{"compound": "Al2S3", "space_group": "R-3c, No. 167", "method": "GGA-PBEsol", "calculated min. direct gap [eV]": 2.690, "experiment": "Al2S3 (α, P61): band gap = 4.1 eV (300 K)"}
{"compound": "YPtSb", "space_group": "F-43m", "system": "at 1 GPa", "method": "HSE06@PBE", "calculated min. direct gap [eV]": 1.018, "experiment": "YPtSb (F-43m) at ambient pressure: band gap = 0.16 eV (high-temperature resistivity)"}
{"compound": "(0 0 1) ordered Ge0.8Si0.2 surface", "space_group": "C2/m, No. 12", "system": "16.5 Å film with H-terminated surfaces", "method": "DFT-LDA", "calculated min. direct gap [eV]": 0.779, "experiment": "Ge0.8Si0.2 (hexagonal (lonsdaleite, 2H) random alloy, P63/mmc): band gap = 0.57 eV (nanostructure, 4 K, photoluminescence)"}
{"compound": "B2PSb", "space_group": "R3m, No. 160", "system": "(0001) plane strained biaxially by +1%", "method": "HSE06@PBE", "calculated min. direct gap [eV]": 2.137}
{"compound": "parascandolaite (MgKF3)", "system": "(001) plane strained biaxially by +2.4%", "method": "PBE0@PBE", "calculated min. direct gap [eV]": 10.02}
{"compound": "CdSe", "space_group": "P63/mmc", "method": "revTPSS", "remark": "doubtful: the gap is so narrow that the bands may be crossed or inverted", "calculated min. direct gap [eV]": 0.180, "experiment": "CdSe (P63mc): band gap = 1.8 eV (0 K)"}
{"compound": "ordered Hf0.25Zr0.75O2", "space_group": "Amm2, No. 38", "method": "GGA-PBE", "calculated min. direct gap [eV]": 4.266}
{"compound": "ordered ZnS0.5Te0.5", "space_group": "P-4m2, No. 115", "method": "PBE+U", "calculated min. direct gap [eV]": 1.084}
{"compound": "beta-AgI", "system": "under 4 GPa pressure", "method": "r2SCAN meta-GGA", "calculated min. direct gap [eV]": 1.829, "experiment": "AgI (P63mc) at ambient pressure: band gap = 2.8 eV"}
{"compound": "ordered ZnS0.5Se0.5", "space_group": "P3m1, No. 156", "system": "(0001) biaxial strain, ε_∥ = -4.5%, ε_⊥ = 0", "method": "PBE+D3", "calculated min. direct gap [eV]": 1.526}
{"compound": "zincblende AlP", "system": "(001) plane strained biaxially by +1.5%", "method": "HSE06@PBE", "calculated min. direct gap [eV]": 3.924, "experiment": "unstrained AlP (F-43m): smallest direct gap = 3.6 eV (298 K)"}
{"compound": "Ga2InScO6", "space_group": "R3, No. 146", "method": "r2SCAN meta-GGA", "calculated min. direct gap [eV]": 3.652}
{"compound": "Al2GaIn4P7", "space_group": "R3m, No. 160", "system": "under 0.5 GPa pressure", "method": "GGA-PBE", "calculated min. direct gap [eV]": 0.786}
{"compound": "ordered Sn0.5Si0.5O2", "space_group": "Cmmm, No. 65", "system": "in the unit cell of SnGeO4", "method": "HSE06@PBE", "calculated min. direct gap [eV]": 2.936}
{"compound": "B1 BaSe", "system": "(001) biaxial strain, ε_∥ = +1%, ε_⊥ = 0", "method": "GW (G0W0@PBE)", "calculated min. direct gap [eV]": 3.283, "experiment": "unstrained BaSe (NaCl type, Fm-3m): smallest direct gap = 3.66 eV (single crystal, 2 K, direct gap at X point)"}
{"compound": "YLaO3", "space_group": "P3m1, No. 156", "system": "under 3 GPa pressure", "method": "DFT-LDA", "calculated min. direct gap [eV]": 4.300}